First-principles data

[r2SCAN+rVV10] CuS₄W (space group C2/c, No. 15): atomic volume = 20 Å³/atom
[DFT (r2SCAN)] BiCaO₃ (space group R3, No. 146), under an applied pressure of 15 GPa: lowest zone-centre optic mode frequency (negative when imaginary) = 120.3 cm^-1, direction-averaged optical dielectric constant = 4.773, mean long-wavelength refractive index = 2.185, extraordinary minus ordinary refractive index = -0.021
[HISS+SOC] AgScSrTe₃ (space group P2₁/m, No. 11), (001) facet, d_slab = 9.5 Å: surface EA = 3.7 eV
[r2SCAN+rVV10 with HSE06 band edges] film of rhombohedral indium monoselenide (0001) on germanium(111): valence-band offset (InSe minus Ge) = -0.85 eV, conduction-band offset (InSe minus Ge) = -0.40 eV
[DFT (r2SCAN)] Ce₂CoRaS₅ (space group I4/mcm, No. 140): Ce 5d orbital occupancy per atom = 1.8, Ce 4f orbital occupancy per atom = 1.2, mean energy of the filled cerium 4f states measured from the valence band edge = -0.29 eV, Co 3d orbital occupancy per atom = 7.4, mean energy of the filled cobalt 3d states measured from the valence band edge = -3.12 eV, S 3p orbital occupancy per atom = 4.8
[DFT (r2SCAN)] BaInPtSn₂ (space group Imm2, No. 44): worst-axis ρ_0λ = 24.6 ×10⁻¹⁶ Ω m²
[r2SCAN+rVV10] Cl₁₆Ga₄Hg₁₁P₄ (space group C2/m, No. 12): energy above the ground-state hull = 0.0 meV/atom, crystal binding energy relative to isolated atoms = 2.46 eV atom⁻¹, mass density = 5.24 g cm⁻³, formation energy with SOC = -0.880 eV atom⁻¹
[DFT (r2SCAN)] Mg₂PdZn₆ (space group C2/m, No. 12) (remark: metallic, and in good metals electrons carry most of the heat): K/G = 2.96, longitudinal sound velocity = 4.32 km s⁻¹, transverse sound velocity = 2.08 km s⁻¹, mean acoustic wave velocity = 2.34 km s⁻¹, Debye temperature T_D = 276 K, theoretical minimum κ_L = 0.74 W/(m K)
[hybrid DFT (HSE06)] K₂NiSb₂ (space group Cmcm, No. 63): calculated energy gap = 1.1 eV
[a fit to the RPA's screening (on r2SCAN's bands)] AgCuSiTe₄Zn (space group I4̄, No. 82): range-separation parameter of the model dielectric function = 1.17 Å⁻¹
[DFT (r2SCAN)] Nb₂RuV (space group P4/mmm, No. 123): Im ε_inter at ħω = 3 eV = 23, Im ε_inter at ħω = 5 eV = 14
[DFT (r2SCAN)] Al₂LaPd (space group Cmcm, No. 63): worst-axis ρ_0λ = 24.7 ×10⁻¹⁶ Ω m²
[DFT (r2SCAN)] NdP₁₂Ru₄ (space group Im3̄, No. 204): ⟨q_Bader⟩(Nd) = 1.78 e, ⟨q_Bader⟩(Ru) = 0.05 e, ⟨q_Bader⟩(P) = -0.17 e
[DFT (r2SCAN)] W2Pd3Pt4 (space group C2/m): wavelength at the reflectance minimum = 660 nm, reflectivity at the bottom of the spectral dip = 59 %
[AM05] AuW₃ (space group Pm3̄n, No. 223): atomic volume = 16 Å³/atom
[r2SCAN+rVV10] CsSnSbSe3 (space group P21/m): EFG V_zz (Cs) = -7.27 ×10²¹ V/m², quadrupole asymmetry parameter for cesium = 0.90, magnitude of e²qQ/h at the Cs site = 0.603 MHz, highest pure quadrupole resonance frequency of cesium = 0.118 MHz, EFG V_zz (Sn) = -10.9 ×10²¹ V/m², quadrupole asymmetry parameter for tin = 0.07
[DFT (r2SCAN)] Ga₃Te₃Y₁₀ (space group P6̄2m, No. 189): plasma frequency ω_p = 1.63 eV, Fermi-surface rms average of v_F = 2.15 ×10⁵ m/s, ρ_0λ product = 44.0 ×10⁻¹⁶ Ω m², smallest principal plasma frequency = 1.55 eV, plasma frequency along the direction where it is highest = 1.77 eV, resistivity scaling figure of merit ρλ for the best axis = 41.9 ×10⁻¹⁶ Ω m²
[DFT (r2SCAN)] Cr₇Ti₆ (space group R3̄m, No. 166): Curie temperature (Tc) = 19 K, mean-field critical temperature = 27 K, Curie–Weiss temperature = 27 K, bandwidth of spin-wave excitations = 34 meV
[DFT (r2SCAN)] Hg2P3Cl (space group C2/c), at 600 K: cubic anharmonicity of the forces at classical thermal amplitudes as a percentage of the harmonic term = 22, percent of heat-carrying phonon scattering due to four-phonon processes = 40, coherence contribution to lattice thermal conductivity in percent = 20
[AM05] Hf₂IrMn₃ (space group R3̄m, No. 166) (remark: not the ground state): net magnetic moment μ = 0.9 μB per atom
[SCAN] tellurium trioxide (TeO₃) (space group Pnna, No. 52): calculated energy gap = 2.1 eV; vs observed: TeO3 (VF3-type rhombohedral (phase I, beta-TeO3), R-3c): band gap = 3.25 eV (powder)
[r2SCAN+rVV10] As₃PTe₄Y₈ (space group R3̄m, No. 166): bulk modulus B_0 = 76 GPa
[hybrid DFT (HSE06)] AgBr₃ (space group R3̄m, No. 166): calculated direct band gap = 1.09 eV, calculated band-gap energy (incl. SOC) = 0.96 eV, calculated minimum direct band gap with spin-orbit coupling = 0.96 eV
[r2SCAN+rVV10] Mn2CrSe6 (space group C2/m), at 300 K (remark: metallic, and in good metals electrons carry most of the heat; the lattice part leaves out scattering by electrons, so may be too high): lattice thermal conductivity κ_L = 12 W/(m K), lattice thermal conductivity κ_l in the absence of isotopic disorder = 13 W/(m K), lattice thermal conductivity κ_L for 100 nm grains = 7.5 W/(m K), lattice contribution to the thermal diffusivity = 6.8 mm²/s, C_V = 1.83 MJ/(m³ K), C_v-weighted anharmonic phonon linewidth as % of frequency = 0.62